Task: estimate the r2SCAN result for the 121Sb Mössbauer spectrum of As1 Pd2 Sb1 Sr1 (No. 139).
Answer: isomer shift (IS) at the Sb site relative to InSb 1.37 mm/s, Sb Mössbauer quadrupole coupling constant e²qQ -4.94 mm/s, Sb-site V_zz 11.3 ×10²¹ V/m² and EFG asymmetry parameter η at the Sb site 0.00

Task: estimate the r2SCAN result for Na4Ga2S5 (P21/c).
Answer: mean atoms-in-molecules (AIM) basin volume for Na 9.8 Å³, mean atoms-in-molecules (AIM) basin volume for Ga 12.4 Å³ and mean atoms-in-molecules (AIM) basin volume for S 35.5 Å³

Task: estimate the PBEsol+DMFT result for Mg1 Ni1 Pt2 (No. 123).
Answer: maximum dynamically screened moment of a d shell in the paramagnetic state 0.421 Bohr magnetons and max. d-shell μ_inst 1.033 Bohr magnetons

Task: estimate the r2SCAN result for As4 Ge1 Zn2 (No. 62) (temperature: 600 K).
Answer: lattice thermal conductivity κ_L of an individual 100 nm crystallite along the a axis 1.3 W/m-K, b-axis κ_ph within one 100 nm crystallite 1.9 W/m-K and lattice thermal conductivity along the c axis within a single 100 nm grain 1.6 W/m-K

Q: What does HSE06 give for Ca4V3O7 (R-3)?
A: The computed direct gap E_g^dir is 3.25 eV, the density is 4.25 g/cm^3 and the energy above the lowest-energy combination of other phases is 22 meV atom⁻¹.

Q: What does PET-OMat-S (machine-learned potential) give for Ni1 Zn8 (No. 139)?
A: The G_H is 17.93 GPa, the Young's modulus E in the Hill approximation is 50.24 GPa, the elastic tensor component C11 is 108.7 GPa, the elastic tensor component C12 is 67.73 GPa, the elastic tensor component C13 is 75.85 GPa and the elastic tensor component C33 is 104.5 GPa.

Q: What does TASK give for Heusler TaCo2Al (ε_biax = -2.25% in the (001) plane, all other strains zero)?
A: The magnetization M is 0.50 μB/atom.
In experiments on unstrained TaCo2Al (Fm-3m), the saturation moment per atom is 0.375 μB.

Task: estimate the r2SCAN result for Y2Rh3Ge (P63/mmc).
Answer: number of electrons in occupied 4p states per Ge atom 2.7 and centre of gravity of the occupied Ge 4p states with respect to the Fermi energy -3.83 eV

Task: estimate the PET-MAD-S 1.6 (machine-learned potential) result for Cd2 Ga1 In1 Pt4 (No. 123).
Answer: frequency of the lowest Γ-point optical mode (negative values denote imaginary frequencies) 20.66 cm-1

Q: What does HSE06 give for a Mg1 Sn1 Sr1(001) slab (No. 62) (4.4 Å thick) (remark: doubtful: it includes the strain energy of another functional's geometry)?
A: The surface energy per unit area is 0.61 J m⁻².

Q: What does r2SCAN give for B1 Fe1 W1 (No. 62)?
A: The enthalpy of formation is -0.30 eV atom⁻¹.

Task: estimate the OFR2 result for Al4 B2 Hf3 (No. 155).
Answer: enthalpy of formation -0.25 eV atom⁻¹

Q: What does r2SCAN give for Sr3RuN3 (Cmcm)?
A: The average net Bader charge per Sr atom is 1.41 e, the average net Bader charge per Ru atom is 0.45 e and the average net Bader charge per N atom is -1.56 e.

Q: What does HSE06 give for TiN(001)/In0.5Ga0.5As(001) interface with W substituted for Ti (1.44×10¹⁴ cm⁻²) (remark: the Fermi level reaches a band edge; a coarse k-mesh; an idealized interface; the same calculation in r2SCAN failed its lab check on Si and Ge)?
A: The change in n-type Schottky barrier height (doped − undoped) is -0.07 eV.

Task: estimate the LDA result for CoMo (Pm-3m) (remark: not the ground state).
Answer: magnetization M 0.76 μB/atom

Q: What does r²SCAN+rVV10 with HSE06 band edges give for a substitutional Sn impurity at the Ga site in gallium sesquitelluride (Ga2Te3) (No. 9) (4a site at x = 0.03, y = 0.25, z = 0.5, growth conditions giving the lowest defect formation energy)?
A: The E_f(q = +1, E_F = E_VBM) is 0.22 eV, the E_f(q = 0, E_F = E_VBM) is 0.98 eV and the E_f(q = -1, E_F = E_VBM) is 1.80 eV.

Q: What does HSE06 give for Au3Ag2Sn (R32)?
A: The K_0 is 111 GPa.

Task: estimate the HSE06 + spin-orbit coupling result for negative charge carriers (e⁻) in 1T-zirconium(IV) selenide.
Answer: Seebeck coefficient at 900 K and a carrier concentration of 1e+18 cm⁻³ -250 μV K⁻¹, Seebeck coefficient at 900 K and a carrier concentration of 1e+19 cm⁻³ -513 μV K⁻¹, Seebeck coefficient at 900 K and a carrier concentration of 1e+20 cm⁻³ -336 μV K⁻¹ and Seebeck coefficient at 900 K and a carrier concentration of 1e+21 cm⁻³ -157 μV K⁻¹

Q: What does r²SCAN+rVV10 give for CrB-type TaB(111) on α-GaGeTe(0001) (remark: this method failed a lab check: work of separation)?
A: The ideal work of separation (W_sep) is 0.89 J m⁻².

Task: estimate the LDA result for Au1 Cs1 Se2 Zn1 (No. 67).
Answer: computed VBM–CBM gap 1.54 eV

Task: estimate the HSE06 result for a missing P atom in Ge2 P2 S6 (No. 7) (2a position with (x, y, z) = (0.83, 0.14, 0.23)) (remark: further charges may be stable).
Answer: (3+/+) charge transition level above the VBM 0.40 eV, (3+/+) charge transition level below the CBM 2.49 eV, (+/-) charge transition level above the VBM 1.18 eV, (+/-) charge transition level below the CBM 1.71 eV, (-/3-) charge transition level above the VBM 1.83 eV and (-/3-) charge transition level below the CBM 1.06 eV

Q: What does r2SCAN give for CaRuIn4 (Pmma)?
A: The product of resistivity and electron mean free path along the least favourable axis is 32.6 ×10⁻¹⁶ Ω m².

Task: estimate the r²SCAN+rVV10 result for I6 Na2 Te1 (No. 14).
Answer: enthalpy of formation -0.72 eV atom⁻¹

Task: estimate the HSE06 result for Hf1 N4 Ti2 Zr1 (No. 10).
Answer: computed VBM–CBM gap 0.00 eV

Task: estimate the r²SCAN+rVV10 result for SrPTe3 (P21/c).
Answer: electron effective mass 0.74 m_0

Task: estimate the HSE06 + spin-orbit coupling result for hole transport in K1 Mg1 Sb1 (No. 129).
Answer: Seebeck coefficient at 900 K and a carrier concentration of 1e+18 cm⁻³ 644 μV K⁻¹, Seebeck coefficient at 900 K and a carrier concentration of 1e+19 cm⁻³ 447 μV K⁻¹, Seebeck coefficient at 900 K and a carrier concentration of 1e+20 cm⁻³ 256 μV K⁻¹ and Seebeck coefficient at 900 K and a carrier concentration of 1e+21 cm⁻³ 105 μV K⁻¹

Q: What does r²SCAN+U give for CsUBr5 (C2/c)?
A: The energy above hull (E_hull) is 39 meV atom⁻¹ and the density is 4.51 g/cm^3.

Q: What does r2SCAN give for Cr1 Ga2 Np1 O8 (No. 65)?
A: The electron effective mass for density of states calculations is 13 m_0, the N_c at 300 K is 1.1e+21 cm⁻³, the spacing of the two lowest conduction bands in the spin channel of the CBM is 0.76 eV, the hole mass is 7.8 m_0, the hole DOS effective mass is 9.3 m_0 and the valence band effective density of states N_v at 300 K is 7.1e+20 cm⁻³.

Task: estimate the r²SCAN+rVV10 result for Ag1 Ba6 O2 (No. 15).
Answer: energy above hull (E_hull) 55 meV atom⁻¹, cohesion energy 3.73 eV atom⁻¹ and density 3.98 g/cm^3

Task: estimate the r²SCAN+D3(BJ) result for cupric selenite (CuSeO3) (No. 2) (remark: not the ground state).
Answer: computed VBM–CBM gap 0.88 eV
Measurements on CuSeO3 (phase not stated) find a band gap of 3.9 eV.

Q: What does r²SCAN0 give for Fe1 Ge3 K2 Se8 (No. 4) (r2SCAN+rVV10 optimized structure)?
A: The computed VBM–CBM gap is 3.10 eV.
Measurements on it find a band gap of 1.95 eV (monoclinic).

Task: estimate the HSE06 result for SrZnOTe (P63mc).
Answer: ion-clamped dielectric constant 5.22, index of refraction (n) 2.28, linear birefringence 0.288, R (below E_g) 0.153 and electronic contribution to the polarizability 13.1 Å³ per formula unit